Computed values

r²SCAN+rVV10 predicts that I6 In2 K1 Sm1 [R3, no. 146] has a me* (∥ ab) of 3.4 mₑ and a conduction-band effective mass along c of 1.9 mₑ. LAK predicts that Cu1 Mn1 O2 [C2/m, no. 12] has a heat of formation of -1.63 eV/atom. DFT-LDA predicts that Be1 S3 Zn2 [Imm2, no. 44] (at 6 GPa) (remark: without LO-TO splitting) has a maximum zone-center phonon frequency (no LO-TO splitting) of 612 cm^-1. r²SCAN predicts that NaAcOSe [P4/nmm] has a selenium 4p occupation number per atom of 5.0 and a band center ε_4p − E_VBM of occupied Se states of -0.92 eV. r²SCAN+U gives double perovskite Ca2FeTaO6 (at 600 K) a heat-carrier mean free path (median) of 13 nm, a median group velocity of heat-carrying phonons of 3.3 km/s and a thermal-conductivity-weighted median phonon lifetime of 3.2 ps. r²SCAN+rVV10 gives Ce1 Ni3 [Pmma, no. 51] a heat of formation of -0.28 eV/atom. As measured, Pt1 Pu1 (Cmcm) has a saturation moment per atom of 0.11 μB (magnetisation). DFT-LDA gives Pt1 Pu1 [R-3m, no. 166] (remark: not the ground state) a net magnetic moment μ of 1.81 μB per atom. r²SCAN+rVV10 with HSE06 band edges predicts that Tm incorporated on the Mg sublattice (Tm_{Mg}) in Mg3 S1 Se2 [Cc, no. 9] (site 4a at 0 0.08 0) (remark: further charges may be stable) has a zero-phonon line for hole capture in charge state 0 of 3.28 eV, a relaxation energy for hole capture in charge state 0 of 0.85 eV, a ⟨ħω⟩ (h⁺ capture, initial q = 0) of 26 meV, a lower-bound Huang-Rhys factor for capture of a hole by the defect with charge 0 of 32.2, a classical hole capture barrier from the configuration coordinate diagram (initial charge 0) of 1.72 eV and an emission peak energy for radiative hole capture in charge state 0 of 2.42 eV. r²SCAN+rVV10 with HSE06 band edges predicts that a SrMg2As2 (0001) [P-3m1]/Na2S5 (110) [Pnma] junction has a VBM of the film relative to the substrate of 1.40 eV and a CBM of the film relative to the substrate of 0.48 eV. r²SCAN predicts that the Ta 4f core level of trirutile ZnTa2O6 (reference: tantalum, in space group 229) has a binding energy with respect to the top of the valence band of 23.85 eV, a core-level binding energy shift of 2.25 eV, an initial-state core-level shift of 0.54 eV and a screening contribution to the core-level shift of 1.71 eV. PET-OMat-S (machine-learned potential) predicts that LaTiCu2Ni2 [P-3m1] has a cell volume per atom of 16.6 Å^3/atom. r²SCAN+rVV10 predicts that BaFeC [P4/nmm] has a reflectivity (450 nm) of 32 %, a reflectivity (550 nm) of 46 %, a reflectivity (633 nm) of 48 % and a reflectivity (650 nm) of 47 %.